First-principles data

monoclinic PdCu6Zn2 [C2/m] / r2SCAN meta-GGA / average Bader volume per Pd atom 16.1 Å^3 / average Bader volume per Cu atom 11.9 Å^3 / average Bader volume per Zn atom 11.5 Å^3
trigonal SrZn2As2 [P-3m1], Zn vacancy (V_Zn) / HSE06 hybrid DFT / trap level Et − Ev (0/-1) 0.01 eV / trap depth Ec − Et (0/-1) 1.13 eV / trap level Et − Ev (-1/-2) 0.06 eV / trap depth Ec − Et (-1/-2) 1.08 eV
arsenopyrite-type RuSbS, mobile holes (h⁺) / HSE06+SOC / S at carrier concentration 1e+18 cm⁻³ and T = 900 K 729 μV K⁻¹ / S at carrier concentration 1e+19 cm⁻³ and T = 900 K 532 μV K⁻¹ / S at carrier concentration 1e+20 cm⁻³ and T = 900 K 338 μV K⁻¹ / S at carrier concentration 1e+21 cm⁻³ and T = 900 K 165 μV K⁻¹
orthorhombic Sc2GeSb [Cmcm] / r2SCAN meta-GGA / mean atomic volume 22.2 A^3/atom
Zn3Al2Se6 [R3] / HSE06 hybrid DFT / high-frequency dielectric constant ε∞ 5.59 / index of refraction (n) 2.36 / n_max − n_min 0.031 / below-gap reflectance 0.164 / electronic polarizability 38.0 Å³ per formula unit
Mg5Pd2AuIn2 [P4/mbm] / r2SCAN meta-GGA / modulus of the indium nuclear quadrupole coupling e²Qq/h 92.7 MHz / highest-frequency In NQR line 14.9 MHz
tetragonal Cs2Th(AsO4)2 [I4_1/amd] / r2SCAN meta-GGA / shear modulus 27.3 GPa / E 72.5 GPa / ν 0.33 / density ρ 5.12 g/cc / inverse volume compressibility 69.5 GPa / universal anisotropic index 0.60
triclinic C18H12Cl2N2O4 [P-1] / r²SCAN+rVV10 / mean atomic volume 9.8 A^3/atom [experimental value: volume = 10.39 Å³/atom (293 K, diffraction)]
Cs2RbGe2Br7 [C2/m], Rb vacancy / HSE06 hybrid DFT / trap level Et − Ev (0/-1) 0.00 eV / trap depth Ec − Et (0/-1) 1.77 eV
CaMnSe2 [R-3m] / r²SCAN shifted to the HSE06 gap / direct absorption onset at α = 1 μm⁻¹ 3.19 eV / calculated energy difference ΔE (absorption onset minus band gap) 0.38 eV / direct absorption onset at α = 10 μm⁻¹ 3.74 eV / linear absorption coefficient (direct transitions, 589 nm) 0.00 per μm / η_max of an ideal 0.5 μm thick solar cell (direct transitions only) 2.9 %
hexagonal AsF5 (10-10) surface [P6_3/mmc] / r²SCAN+rVV10 / surface ionization potential 10.56 eV
Ba2GaGeAs [Pmmn] / r²SCAN+rVV10 / interband imaginary permittivity ε″ at 3 eV 8.7 / interband imaginary permittivity ε″ at 5 eV 9.0
1T-NbS2, neutral S vacancy (V_S), in the sulfur-rich limit / r²SCAN+rVV10 / formation energy 1.92 eV
PbSe(100) covered by TiN(100) / r²SCAN+rVV10 (remark: this method failed a lab check: work of separation) / ideal work of separation 0.872 J/m2
rhombohedral HfS2 [R-3m] / r²SCAN+rVV10 / αV/3 at 300 K 9.6 10⁻⁶/K / mean coefficient of linear thermal expansion from 300 to 1000 K 10.2 10⁻⁶/K / full-QHA average linear expansion coefficient α at 300 K 10.3 10⁻⁶/K / mode-averaged Grüneisen parameter ⟨γ⟩ at T = 300 K 0.48 / thermal pressure coefficient γV at 300 K 0.78 MPa/K / ZPE-induced relative change in equilibrium volume 0.38 % of volume
tetragonal Ba2Pt3CuSi4 [P-4m2] / r2SCAN meta-GGA / interband imaginary permittivity ε″ at 0.5 eV 60 / interband imaginary permittivity ε″ at 0.75 eV 48 / interband imaginary permittivity ε″ at 1 eV 30 / interband imaginary permittivity ε″ at 1.25 eV 19 / interband imaginary permittivity ε″ at 1.5 eV 19 / interband imaginary permittivity ε″ at 2 eV 12
Li2AgAsSe3S [Cm] / DFT (PBEsol) / density ρ 4.290 g/cc / mean nearest-neighbour distance 2.342 Å / a 8.093 Å / b lattice parameter 8.211 Å / unit-cell parameter c 6.688 Å / lattice parameter β (conventional cell) 125.8 deg
AlAsO4(0001) covered by ScPt3(111) / r²SCAN+rVV10 (remark: this method failed a lab check: work of separation) / ideal work of separation 1.32 J/m2
hcp Al [P63/mmc], +1.6% uniaxial strain along [0001] / PET-OMat-S (machine-learned potential) / mean atomic volume 16.6 A^3/atom [experimental value: unstrained Al (Fm-3m): volume = 16.41 Å³/atom (diffraction)]
monoclinic GdY3S6 [P2_1/m] / r2SCAN meta-GGA / width of the fully spin-polarized energy window below the VBM 0.00 eV / energy of the other spin channel's band edge above the conduction band minimum 0.18 eV
tetragonal Y2Pd4InGe3 [P-4m2] / r2SCAN meta-GGA / dNN(Pd–Ge) 2.40 Å / dNN(Pd–In) 2.64 Å / dNN(Y–Ge) 3.19 Å
TiPtPb [F-43m], on the lattice of HfPtPb / HSE06 hybrid DFT / calculated band-gap energy 1.05 eV
monoclinic Ag2Al2Te3Se [C2] / r2SCAN meta-GGA / temperature coefficient of the valence band edge at 300 K (fixed lattice) 0.01 meV/K / zero-point renormalization of the valence band maximum at fixed lattice parameters 21 meV / phonon-induced shift of the valence band top at T = 300 K in a fixed cell 16 meV
monoclinic SrPuGeO5 [C2/c] / r2SCAN meta-GGA / effective density of states for holes at T = 300 K 3e+20 cm^-3 / energy separation to the next valence band of the same spin 0.30 eV / separation of the valence-band edges of the two spin channels 2.07 eV